formula  symmetry  case  expt.  method  remark  result
TiNbVBi  I4/mmm  biaxially strained by +1% in the (100) plane  -  DFT (LDA)  -  density of states within about 0.2 eV of the Fermi level 0.809 states/eV per atom
WCo  Pmma  biaxially strained by +0.75% in the (001) plane  -  DFT-PBEsol  -  density of states within about 0.2 eV of the Fermi level 0.875 states/eV per atom; mean Fermi velocity 3.694 10⁵ m/s; energy relative to the unstrained cell 2.477 meV/atom; mean in-plane stress, positive in tension 4.152 GPa
La2Co2PbSi  P4mm  lattice parameters set to La2Co2GeSi values  -  r²SCAN+rVV10  -  density of states within about 0.2 eV of the Fermi level 0.534 states/eV per atom; spin polarisation near the Fermi level 11.27 %; largest spin moment on one atom 0.692 μB
SrCa2Cu  P4mm  -  -  hybrid DFT (HSE06)  -  density of states within about 0.2 eV of the Fermi level 0.791 states/eV per atom; mean Fermi velocity 3.766 10⁵ m/s
TaReS2Se2  P3m1  -  -  TASK  -  density of states within about 0.2 eV of the Fermi level 0.627 states/eV per atom
aluminum  Fm-3m  uniaxially strained by -3.6% along [111]  unstrained Al (Fm-3m): plasma energy 12.5 eV (298 K, intraband Drude strength, optical), plasma energy 15.2 eV (from fit of measured dielectric function to free-electron model, optical), plasma energy 12.3 eV (Drude fit to optical data), product of resistivity and mean free path 7.6 10⁻¹⁶ Ω m² (single crystal, by Fuchs' model, residual resistivity against thickness)  LAK  -  density of states within about 0.2 eV of the Fermi level 0.329 states/eV per atom; mean Fermi velocity 15.78 10⁵ m/s; Drude plasma energy (mean over directions) 12.46 eV; Drude plasma energy (in the basal plane) 12.67 eV; Drude plasma energy (along c) 12.04 eV; resistivity times mean free path, ρλ (mean over directions) 5.406 10⁻¹⁶ Ω m²
ZrMnGe  I4/mmm  uniaxially strained by +1.5% along [001]  -  DFT-PBEsol  -  density of states within about 0.2 eV of the Fermi level 0.728 states/eV per atom; spin polarisation near the Fermi level 25.28 %; largest spin moment on one atom 1.974 μB; magnetocrystalline anisotropy (positive for an easy axis) 0.119 meV/atom; magnetocrystalline anisotropy per volume (positive for an easy axis) 1.191 MJ/m³; orbital moment of the most magnetic element 0.014 μB
magnesium germanium arsenide  P-4m2  -  -  WC  -  density of states within about 0.2 eV of the Fermi level 0.181 states/eV per atom; mean Fermi velocity 2.922 10⁵ m/s
ZrMo2Se4Te2  Cm  biaxially strained by +1.5% in the (010) plane  -  DFT (r2SCAN)  -  density of states within about 0.2 eV of the Fermi level 0.431 states/eV per atom
VNi2Al  P4/mmm  biaxially strained by +1% in the (001) plane  -  MS-PBEl  -  density of states within about 0.2 eV of the Fermi level 0.908 states/eV per atom; mean Fermi velocity 3.242 10⁵ m/s; energy relative to the unstrained cell 1.074 meV/atom; mean in-plane stress, positive in tension 0.923 GPa
WRh  P4/mmm  -  -  DFT-PBEsol  -  density of states within about 0.2 eV of the Fermi level 0.485 states/eV per atom; mean Fermi velocity 7.307 10⁵ m/s
Ta2Al  -  film with its surfaces parallel to the (101) planes, thickness of about 10 Å, with substitution of the outermost Al by B  -  v2-sregTM  -  density of states within about 0.2 eV of the Fermi level 0.667 states/eV per atom
Nb8Ag  I4/mmm  +1% (001) biaxial strain, out-of-plane dimension fixed  -  r²SCAN+SOC  -  density of states within about 0.2 eV of the Fermi level 0.954 states/eV per atom
Zr3SnO  Pm-3m  -  -  HISS  -  density of states within about 0.2 eV of the Fermi level 0.741 states/eV per atom
IrPt2Cu  Pmmm  -  -  OFR2  -  density of states within about 0.2 eV of the Fermi level 1.102 states/eV per atom; mean Fermi velocity 2.852 10⁵ m/s
ZrCuSi  P63/mmc  -  -  optB86b-vdW  -  density of states within about 0.2 eV of the Fermi level 0.485 states/eV per atom
SrAu2AgZn2(11-20) slab  P-3m1  8.9 Å thick film  -  optPBE-vdW  doubtful  density of states within about 0.2 eV of the Fermi level 0.428 states/eV per atom
Ba3BiO  Pm-3m  biaxially strained by +1% in the (111) plane  -  SCAN  -  density of states within about 0.2 eV of the Fermi level 0.526 states/eV per atom
SrZnGa2(001) slab  Cmcm  10.1 Å thick film  -  r²SCAN+D3(BJ)  -  density of states within about 0.2 eV of the Fermi level 0.622 states/eV per atom
TiRu2Ni3Al4(110) slab  P4mm  8.4 Å thick film  -  DFT-PBEsol  doubtful  density of states within about 0.2 eV of the Fermi level 0.631 states/eV per atom
B4N2AsSb  P-4m2  -  -  WC  -  density of states within about 0.2 eV of the Fermi level 0.133 states/eV per atom
ZrNi6Al  P4/mmm  biaxially strained by +3% in the (110) plane  -  DFT (LDA)  -  density of states within about 0.2 eV of the Fermi level 0.793 states/eV per atom
LuB2C2  P4/mbm  -  -  revTPSS  -  density of states within about 0.2 eV of the Fermi level 0.157 states/eV per atom
Ba2Pd3O5  Cmmm  at 15 GPa  -  DFT (r2SCAN)  -  density of states within about 0.2 eV of the Fermi level 0.477 states/eV per atom
CoMn2Ni  P4/mmm  lattice parameters set to CoPt2Ni values  -  DFT-PBEsol  -  density of states within about 0.2 eV of the Fermi level 1.502 states/eV per atom; mean Fermi velocity 2.216 10⁵ m/s; spin polarisation near the Fermi level 3.82 %; largest spin moment on one atom 3.346 μB
CaTiIr2Ge  I-4m2  (100) surface, 6.0 Å film  -  mBEEF  -  density of states within about 0.2 eV of the Fermi level 0.520 states/eV per atom
CrPd2  Cmcm  -  -  DFT (r2SCAN)  not the ground state  density of states within about 0.2 eV of the Fermi level 1.106 states/eV per atom; spin polarisation near the Fermi level 66.29 %; largest spin moment on one atom 3.547 μB
LaCuIn  P-62m  -  -  AM05  -  density of states within about 0.2 eV of the Fermi level 0.668 states/eV per atom
AlPtCu4  F-43m  -  -  HSEsol+SOC  -  density of states within about 0.2 eV of the Fermi level 0.260 states/eV per atom
MgGe2  I4/mmm  -  -  MS-B86bl  -  density of states within about 0.2 eV of the Fermi level 0.447 states/eV per atom; mean Fermi velocity 11.49 10⁵ m/s; energy relative to the R-3m structure 64.78 meV/atom
FeSi  Pm-3m  +2% biaxial strain in the (111) plane  -  hybrid DFT (HSE06)  -  density of states within about 0.2 eV of the Fermi level 0.052 states/eV per atom; energy relative to the unstrained cell 8.862 meV/atom; mean in-plane stress, positive in tension 7.129 GPa
Hf2NbVN2  Pm  -  -  DFT (r2SCAN)  -  density of states within about 0.2 eV of the Fermi level 0.353 states/eV per atom; Drude plasma energy (mean over directions) 2.539 eV; resistivity times mean free path, ρλ (mean over directions) 28.42 10⁻¹⁶ Ω m²